Computed values

Task: estimate the r2SCAN+U result for TiVO4 (No. 65).
Answer: energy above hull 25 meV/atom and density 4.45 g/cm³

Q: What does r2SCAN give for LiZr5P6 (No. 12)?
A: The unscreened plasma energy of free electrons is 4.38 eV, the least unscreened plasma energy over polarisations is 4.05 eV, the lowest plasmon is 18.47 eV, the sunlight absorbed by an opaque piece is 52 %, the daylight through a 10 nm film is 38 % and the width of hyperbolic range is 0.00 eV.

Q: What does DD-RSH-CAM give for the Gd_{Sr} defect in SrAu2O4 (No. 88) (remark: further charges may be stable; 4f levels left out)?
A: The transition level above valence band (+1/0) is 3.26 eV and the transition level below conduction band (+1/0) is 0.95 eV.

Task: estimate the HSE06 result for the N_{Zn} defect in orthorhombic ZnSiN2 (No. 33).
Answer: zero phonon line (electron capture at charge 0) 2.46 eV and classical barrier to nonradiative capture (electron capture at charge 0) 0.04 eV

Q: What does r2SCAN+rVV10 give for La2GeS (No. 141)?
A: The sunlight absorbed by an opaque piece is 61 %, the daylight through a 10 nm film is 48 %, the width of hyperbolic range is 0.00 eV and the mean interband ε2 from 800 to 2500 nm is 17.

Task: estimate the r2SCAN result for CaPd2Al2 (No. 139).
Answer: absorption of a small sphere in water (400 to 700 nm) 39 μm²/μm³ and absorption of a small sphere in water (700 to 1350 nm) 2.9 μm²/μm³

Q: What does r2SCAN+rVV10 give for a (010)-oriented Ba5P4 surface (No. 62) (terminated by P over 2 Ba, from the bulk band edges)?
A: The surface electron affinity is 3.1 eV.

Q: What does r2SCAN+U give for Zn2V3O8 (R-3m)?
A: The energy above hull is 68 meV/atom and the density is 4.84 g/cm³.

Q: What does r2SCAN+U give for KSrNpBr6 (No. 163)?
A: The nearest neighbours (Np–Br) is 2.92 Å, the nearest neighbours (Sr–Br) is 3.05 Å and the nearest neighbours (K–Br) is 3.32 Å.

Task: estimate the r2SCAN+rVV10 result for HgAs2 (No. 164).
Answer: elastic constant (C11) 86.0 GPa, elastic constant (C12) 18.4 GPa, elastic constant (C13) 13.4 GPa, elastic constant (C33) 25.0 GPa, elastic constant (C44) 3.3 GPa and elastic constant (C14) -4.4 GPa

Task: estimate the PBEsol result for MgHg4SeTe4 (No. 160).
Answer: bulk modulus 42 GPa

Task: estimate the r2SCAN+rVV10 with HSE06 band edges result for fcc Pd(100) on an orthorhombic SrGd2O4(001) substrate (remark: this method failed a lab check: a barrier's change between two metals on one substrate; 4f levels left out).
Answer: electron barrier 2.68 eV and hole barrier 2.41 eV

Task: estimate the r2SCAN result for ZrIr6Si4 (No. 187).
Answer: unscreened plasma energy of free electrons 2.57 eV, least unscreened plasma energy over polarisations 2.35 eV, sunlight absorbed by an opaque piece 51 %, daylight through a 10 nm film 22 % and mean interband ε2 from 800 to 2500 nm 23

Task: estimate the r2SCAN result for Pd2AuZn (No. 225).
Answer: states at Fermi level with spin-orbit coupling 0.25 per eV per atom

Task: estimate the r2SCAN result for Hf6CoSn2 (P-62m).
Answer: field gradient Vzz (Co) 8.25 ×10²¹ V/m², field gradient's asymmetry (Co) 0.00, quadrupole coupling size (Co) 83.8 MHz, highest NQR line (Co) 17.9 MHz, field gradient Vzz (Sn) 15.6 ×10²¹ V/m² and field gradient's asymmetry (Sn) 0.00

Q: What does r2SCAN + spin-orbit coupling give for electron carriers in BaSr5S6 (No. 12)?
A: The Seebeck coefficient at 600 K (doping 1e+18 per cm³) is -588 μV/K, the Seebeck coefficient at 600 K (doping 1e+19 per cm³) is -391 μV/K, the Seebeck coefficient at 600 K (doping 1e+20 per cm³) is -201 μV/K and the Seebeck coefficient at 600 K (doping 1e+21 per cm³) is -58 μV/K.

Task: estimate the PBEsol ΔSCF, scaled to measurement result for CaFe2O4-type SrY2O4.
Answer: estimated energy of Ce³⁺'s lowest 4f-5d absorption 2.60 eV

Task: estimate the HSE06+D3 result for FeNb2S6 (No. 8).
Answer: lattice constant a 5.530 Å, lattice constant b 9.579 Å, lattice constant c 6.418 Å, density 4.423 g/cm³, mean distance to the nearest neighbour 2.326 Å and β of the conventional cell 106.5 °

Q: What does r2SCAN give for MnPtZn (No. 44)?
A: The largest spin moment within a sphere is 3.99 μB.

Experiment gives KNbS2 (P63/mmc) a volume of 19.65 Å³/atom (diffraction).
Q: What does r2SCAN give for KNbS2 (No. 194)?
A: The volume is 20 Å³/atom.

Task: estimate the r2SCAN result for Sn2SiSe3S (No. 8) (Cm atomic arrangement with 33% mixed pairs).
Answer: energy relative to the Cm order with 56% unlike pairs -0.207 meV/atom

Q: What does SevenNet-0 (machine-learned potential) give for HfSc3Ta4Ga4 (I4mm)?
A: The lowest optical phonon at the zone centre (negative if imaginary) is 28.75 cm⁻¹.

Q: What does r2SCAN+rVV10 with HSE06 band edges give for the I_{O} defect in K3OI (No. 221) (remark: further charges may be stable)?
A: The transition level above valence band (+1/0) is 2.30 eV and the transition level below conduction band (+1/0) is 0.08 eV.

Task: estimate the r2SCAN result for MgZnS2 (No. 8).
Answer: computed band gap 3.2 eV

Q: What does HSE06 give for TlAlPAs (No. 160)?
A: The computed band gap is 0.8 eV.

Q: What does r2SCAN+rVV10 give for CuHgSCl (No. 55)?
A: The nearest neighbours (Cu–S) is 2.22 Å, the nearest neighbours (Cu–Cl) is 2.26 Å and the nearest neighbours (Hg–S) is 2.39 Å.

Task: estimate the r2SCAN result for a (100)-oriented NaBa2OsO6 surface (No. 225) (terminated by NaOsO4 over O).
Answer: work function 4.8 eV

Q: What does r2SCAN give for ScSi (No. 63) (keeping the YSi lattice)?
A: The lowest optical phonon at the zone centre (negative if imaginary) is 148.7 cm⁻¹.

Task: estimate the MACE-MPA-0 (machine-learned potential) result for Cu2FeCl4 (I-42m).
Answer: volume 23 Å³/atom

Task: estimate the r2SCAN result for RbAg2HfF8 (No. 12).
Answer: mean Bader basin volume (Rb) 27.2 Å³, mean Bader basin volume (Ag) 20.3 Å³, mean Bader basin volume (Hf) 9.8 Å³ and mean Bader basin volume (F) 17.0 Å³

Task: estimate the r2SCAN result for BaMgRu2Ge2 (No. 99).
Answer: states at the Fermi level per eV per atom of its element (Ba 5d) 0.58, states at the Fermi level per eV per atom of its element (Ru 4d) 0.62, states at the Fermi level per eV per atom of its element (Ge 4s) 0.044 and states at the Fermi level per eV per atom of its element (Ge 4p) 0.32

Q: What does r2SCAN give for K2TiSi3O9 (No. 146) (remark: signs depend on the cell's orientation)?
A: The second-harmonic coefficient (d11) is 1.62 pm/V, the second-harmonic coefficient (d33) is -0.61 pm/V, the second-harmonic coefficient (d31) is 0.45 pm/V and the second-harmonic coefficient (d22) is 0.15 pm/V.